Simulation summary

orthorhombic LuSBr (Pmmn)
functional: r2SCAN+rVV10
frequency of the lowest-lying optic mode at the zone centre: 54 cm-1
highest optical phonon frequency for q → 0 including the nonanalytic term: 348 cm-1
smallest principal static dielectric constant: 5.19

monoclinic CsAlS2 (C2/c)
functional: r2SCAN+rVV10
frequency of the lowest-lying optic mode at the zone centre: 43 cm-1
highest optical phonon frequency for q → 0 including the nonanalytic term: 528 cm-1

triclinic In2Sn17 (P1)
functional: r2SCAN+rVV10
frequency of the lowest-lying optic mode at the zone centre: 18 cm-1
highest optical phonon frequency for q → 0 including the nonanalytic term: 199 cm-1

tetragonal HgZnBe2Te4 (I-4)
functional: r2SCAN+rVV10
frequency of the lowest-lying optic mode at the zone centre: 46 cm-1
highest optical phonon frequency for q → 0 including the nonanalytic term: 476 cm-1

monoclinic K4Li3Be3(BF4)F12 (Cc)
functional: r2SCAN+rVV10
frequency of the lowest-lying optic mode at the zone centre: -5 cm-1
highest optical phonon frequency for q → 0 including the nonanalytic term: 1099 cm-1

cubic NaIrS2 (Fd-3m)
functional: r2SCAN+rVV10
frequency of the lowest-lying optic mode at the zone centre: 74 cm-1
highest optical phonon frequency for q → 0 including the nonanalytic term: 373 cm-1

monoclinic antimony orthophosphate (P21/m)
functional: r2SCAN+rVV10
frequency of the lowest-lying optic mode at the zone centre: 60 cm-1
highest optical phonon frequency for q → 0 including the nonanalytic term: 1195 cm-1

layered lithium cobalt dioxide
functional: r2SCAN
frequency of the lowest-lying optic mode at the zone centre: 248 cm-1
highest Γ-point phonon frequency without LO–TO splitting: 609 cm-1
experiment: highest zone-centre phonon 595 cm⁻¹ (rhombohedral layered, Raman spectroscopy)

monoclinic Ba5Zr5Ge2S19 (P21/m)
functional: r2SCAN+rVV10
frequency of the lowest-lying optic mode at the zone centre: 28 cm-1
highest optical phonon frequency for q → 0 including the nonanalytic term: 442 cm-1
mean polar phonon frequency: 82 cm-1

monoclinic CsPbBiS3 (P21/m)
functional: r2SCAN+rVV10
frequency of the lowest-lying optic mode at the zone centre: 32 cm-1
highest optical phonon frequency for q → 0 including the nonanalytic term: 255 cm-1
mean polar phonon frequency: 60 cm-1

alpha-cristobalite gallium(III) phosphate
functional: r2SCAN+rVV10
frequency of the lowest-lying optic mode at the zone centre: 71 cm-1
highest optical phonon frequency for q → 0 including the nonanalytic term: 1207 cm-1

SiOSe (Cmc21)
functional: r2SCAN+rVV10
frequency of the lowest-lying optic mode at the zone centre: 94 cm-1
highest optical phonon frequency for q → 0 including the nonanalytic term: 1161 cm-1

orthorhombic lithium aluminum tetrafluoride (Cccm)
functional: r2SCAN+rVV10
frequency of the lowest-lying optic mode at the zone centre: -52 cm-1
highest optical phonon frequency for q → 0 including the nonanalytic term: 784 cm-1

LiSrBr3 (Cmcm)
functional: r2SCAN+rVV10
frequency of the lowest-lying optic mode at the zone centre: 62 cm-1
highest optical phonon frequency for q → 0 including the nonanalytic term: 345 cm-1
mean polar phonon frequency: 91 cm-1

Na3AlF6 (R-3)
functional: r2SCAN+rVV10
frequency of the lowest-lying optic mode at the zone centre: 115 cm-1
highest optical phonon frequency for q → 0 including the nonanalytic term: 672 cm-1

monoclinic KGaSe2 (C2/c)
functional: r2SCAN+rVV10
frequency of the lowest-lying optic mode at the zone centre: 16 cm-1
highest optical phonon frequency for q → 0 including the nonanalytic term: 287 cm-1